LDA predicts that Bi2SbAsSe2Te4 in Pm has a bulk modulus K of 38 GPa.

r²SCAN gives the palladium indium telluride Pd5InTe2 in I4/mmm a bulk modulus K of 32 GPa.

r²SCAN predicts that the magnesium iridium germanide MgIr2Ge in P4/mmm has a bulk modulus K of 211 GPa.

r²SCAN gives the Y-Mg-Pd compound YMgPd2 in Fm-3m a bulk modulus K of 96 GPa.

r²SCAN+U gives the nickel niobium oxide Ni4Nb2O9 in P-3c1 a bulk modulus K of 188 GPa.

r²SCAN predicts that Sr2Ir2In3 in C2/m has a bulk modulus K of 71 GPa.

GGA-PBEsol predicts that the Al-Y compound Al2Y in I4/mmm has a bulk modulus K of 70 GPa. In experiments on Al2Y (Fd-3m), the bulk modulus is 80 GPa.

r²SCAN predicts that cubic double perovskite Ba2YBiO6 has a bulk modulus K of 128 GPa.

GGA-PBEsol gives rock salt TiC a bulk modulus K of 268 GPa. In experiments on TiC (Fm-3m), the bulk modulus is 240.1 GPa.

r²SCAN gives Pb4Mg2Se5Te in P-3m1 a bulk modulus K of 53 GPa.

r²SCAN+rVV10 predicts that the barium strontium telluride BaSr2Te3 in P-3m1 has a bulk modulus K of 35 GPa.

r²SCAN+rVV10 predicts that AsTe in Fm-3m has a bulk modulus K of 71 GPa.

SevenNet-l3i5 (machine-learned potential) gives the cadmium lead oxide Cd2PbO4 in Pbam a bulk modulus K of 109 GPa.

r²SCAN gives the scandium manganese aluminum carbide Sc2Mn4Al3C3 in C2/c a bulk modulus K of 115 GPa.

MS2 predicts that NaCl-type SrSe has a bulk modulus K of 46 GPa. Experiment gives it a bulk modulus of 45 GPa (powder, high-pressure X-ray diffraction).

r²SCAN+rVV10 gives the Ba-Sr-Mg-Rh compound BaSrMgRh in R3m a bulk modulus K of 20 GPa.